[DFT-r2SCAN] ScAu in P21/m: formation energy per atom = -0.9 eV/atom; vs experiment: ScAu (Pm-3m): formation enthalpy -152 kJ/mol
[r²SCAN+U+rVV10] Rb2MnBr4 in I4/mmm: magnetic moment per atom = 0.0 Bohr magnetons per atom
[DFT-r2SCAN] Cu7Zr16N16Se12 in R3m: average volume per atom = 16 Å3/atom
[HSE06@PBE] Li5PS4Cl2 in Amm2, -4.5% uniaxial strain along [010], other dimensions held: calculated direct band gap = 3.719 eV
[DFT-HSE06] BaNd2PtO5 in P4/mbm: electronic contribution to the dielectric constant = 4.80, refractive index = 2.19, birefringence δ = 0.063, below-bandgap Fresnel reflectance = 0.139, electronic polarizability αe = 18.2 Å³ per formula unit
[DFT-r2SCAN] Y2In3Sn in Pmm2: CIELAB lightness L* = 83, CIELAB a* = 1, yellowness (b*) = 4, CIE 1976 a,b chroma = 4
[r²SCAN+rVV10] C7H9Cl4Hg2NO in P-1: density of states effective mass for electrons = 1.3 mₑ, Nc at 300 K = 3.7e+19 cm^-3, energy separation to the next conduction band = 0.30 eV, mh = 12 mₑ, valence-band density-of-states effective mass = 9.9 mₑ, 300 K effective density of valence-band states NV = 7.8e+20 cm^-3
[PBEsol + SOC] Ba2BiSb2 in Immm: superconducting gap parameter Δ = 0.51 meV, superconducting gap spread = 53 %, London penetration depth λL = 80 nm, coherence length ξ = 140 nm, phonon-enhanced Sommerfeld coefficient = 8.8 mJ/(K² mol of formula units), DOS at EF summed over both spin channels = 0.41 per eV per atom